Simulation summary

formula & space group & case & measured & method & remark & result \\
\hline
TlAg₂TcCl₈ & P-1 & - & - & r²SCAN+rVV10 shifted to the HSE06 gap & - & refractive index at long wavelengths 2.60; electronic permittivity 6.75; refractive index at 589 nm 2.29; birefringence at long wavelengths 0.769; birefringence at 589 nm 0.503; onset of direct absorption at 1 per μm 1.15 eV \\
RbAuBr4 & P21/c & - & - & r²SCAN+rVV10 & - & gap slope with pressure -73.3 meV/GPa; computed gap slope with log volume 1.05 eV; computed least direct gap slope with log volume 0.30 eV; hydrostatic bulk modulus 14.3 GPa \\
La₅Pb₃ & P6₃/mcm & - & - & r2SCAN & - & volume 35.6 Å³ per atom \\
Al₇Te₁₀ & R32 & - & - & r²SCAN+rVV10 & - & electrons outside the atoms per formula unit 0.32 \\
Sr₄Ca₃Au₂ & C2/m & - & - & r2SCAN & - & elastic constant (C11) 31.1 GPa; elastic constant (C12) 15.1 GPa; elastic constant (C13) 13.5 GPa; elastic constant (C22) 36.0 GPa; elastic constant (C23) 14.8 GPa; elastic constant (C33) 29.6 GPa \\
Tl2B4O7 & P-1 & - & volume 13.35 Å³/atom (diffraction) & r2SCAN & - & volume 13.4 Å³ per atom \\
Rb2PaUSe6 & Fm-3m & - & - & r²SCAN+rVV10 & - & distance to the next valence band of its spin 0.00 eV \\
α-terbium(III) sulfide & - & S vacancy, site 4c at 0.27 0.25 0.2, in the growth that favours it most & - & r²SCAN with HSE06 band edges & further charges may be stable; Its formation energy is below zero at every Fermi level, so either the crystal takes up this defect in bulk, or a competing phase that would limit it isn't listed & formation energy with Fermi level in mid gap -1.33 eV \\